Calculated properties

Calculations on enargite-type Cu₃PS₄ (pH: 7) with a Pourbaix diagram (r²SCAN, with tabulated energies of ions and oxides) yield an energy above the Pourbaix hull at pH = 7 and E = 1.23 V of 4.39 eV/atom, an atomic fraction lost to dissolution or gas evolution at pH 7 and 1.23 V (excluding O and H) of 62 % and a volume of O-bearing solid corrosion products normalized to the volume of material consumed (pH 7, 1.23 V) of 0.5.